Simulation summary

Compound & Space group & Functional & Result & measured \\
\hline
L21 Ni₂NbAl & - & r²SCAN & energy above hull 19 meV/atom; cohesive energy 5.28 eV/atom; states at Fermi level 0.54 per eV per atom; unenhanced Sommerfeld coefficient 5.12 mJ/(mol K²); density 7.49 g/cm³ & Sommerfeld coefficient 11.04 mJ/(mol K²) \\
B2 TaMo & - & r²SCAN & energy above hull 0.0 meV/atom; cohesive energy 6.99 eV/atom; states at Fermi level 0.57 per eV per atom; unenhanced Sommerfeld coefficient 2.70 mJ/(mol K²); density 13.83 g/cm³; formation energy with spin-orbit coupling -0.205 eV/atom & - \\
AgAu6Sn & Amm2 & r²SCAN & energy above hull 53 meV/atom; cohesive energy 3.34 eV/atom; states at Fermi level 0.31 per eV per atom; unenhanced Sommerfeld coefficient 5.76 mJ/(mol K²); density 16.09 g/cm³; formation energy with spin-orbit coupling -0.004 eV/atom & - \\
Y₄TiRh₅ & P4/mmm & r²SCAN & energy above hull 44 meV/atom; cohesive energy 5.65 eV/atom; states at Fermi level 0.54 per eV per atom; unenhanced Sommerfeld coefficient 12.7 mJ/(mol K²); density 8.08 g/cm³ & - \\
PrNi₂P₂ & I4/mmm & r²SCAN & energy above hull 1 meV/atom; states at Fermi level 0.34 per eV per atom; unenhanced Sommerfeld coefficient 4.05 mJ/(mol K²); density 7.08 g/cm³ & - \\
Pd5Cu6Au & Cmmm & r²SCAN & energy above hull 0.0 meV/atom; cohesive energy 4.08 eV/atom; states at Fermi level 0.23 per eV per atom; unenhanced Sommerfeld coefficient 6.6 mJ/(mol K²); density 11.46 g/cm³; formation energy with spin-orbit coupling -0.141 eV/atom & - \\
TaCo₂Rh & P4/mmm & r²SCAN & energy above hull 27 meV/atom; cohesive energy 5.97 eV/atom; states at Fermi level 0.68 per eV per atom; unenhanced Sommerfeld coefficient 6.40 mJ/(mol K²); density 12.87 g/cm³; formation energy with spin-orbit coupling -0.266 eV/atom & - \\
CoPtO₄ & P2₁/c & r2SCAN+U & energy above hull 42 meV/atom; states at Fermi level 0.36 per eV per atom; unenhanced Sommerfeld coefficient 5.10 mJ/(mol K²); density 9.01 g/cm³; formation energy with spin-orbit coupling -0.846 eV/atom & - \\
CaSc₄S₆ & Cmcm & r²SCAN & energy above hull 36 meV/atom; cohesive energy 5.49 eV/atom; states at Fermi level 0.38 per eV per atom; unenhanced Sommerfeld coefficient 9.8 mJ/(mol K²); density 3.17 g/cm³ & - \\
Y₃AgZn₂ & P4/mmm & r²SCAN & energy above hull 0.0 meV/atom; cohesive energy 3.40 eV/atom; states at Fermi level 0.79 per eV per atom; unenhanced Sommerfeld coefficient 11.16 mJ/(mol K²); density 6.08 g/cm³ & - \\
Sc5Ga4Al & P4/mmm & r²SCAN & energy above hull 55 meV/atom; cohesive energy 4.11 eV/atom; states at Fermi level 0.39 per eV per atom; unenhanced Sommerfeld coefficient 9.3 mJ/(mol K²); density 4.71 g/cm³ & - \\
Hf4Rh5Pt & C2/m & r²SCAN & energy above hull 13 meV/atom; cohesive energy 6.82 eV/atom; states at Fermi level 0.32 per eV per atom; unenhanced Sommerfeld coefficient 7.5 mJ/(mol K²); density 14.32 g/cm³; formation energy with spin-orbit coupling -0.988 eV/atom & - \\
MgZr₂Cu₃ & P3̄m1 & r²SCAN & energy above hull 35 meV/atom; cohesive energy 4.27 eV/atom; states at Fermi level 0.53 per eV per atom; unenhanced Sommerfeld coefficient 7.50 mJ/(mol K²); density 6.66 g/cm³ & - \\
Ni₄Co₂PdSe₁₂ & C2/m & r2SCAN+rVV10 & energy above hull 54 meV/atom; cohesive energy 3.81 eV/atom; states at Fermi level 0.41 per eV per atom; unenhanced Sommerfeld coefficient 18.1 mJ/(mol K²); density 6.60 g/cm³ & - \\
Y₂Ga₉Sn & P4/mmm & r²SCAN & energy above hull 150 meV/atom; cohesive energy 3.34 eV/atom; states at Fermi level 0.44 per eV per atom; unenhanced Sommerfeld coefficient 12.4 mJ/(mol K²); density 6.50 g/cm³; formation energy with spin-orbit coupling -0.247 eV/atom & - \\
Ba₃ZnIn₃ & C2/m & r²SCAN & energy above hull 40 meV/atom; cohesive energy 2.60 eV/atom; states at Fermi level 0.52 per eV per atom; unenhanced Sommerfeld coefficient 8.61 mJ/(mol K²); density 5.40 g/cm³ & - \\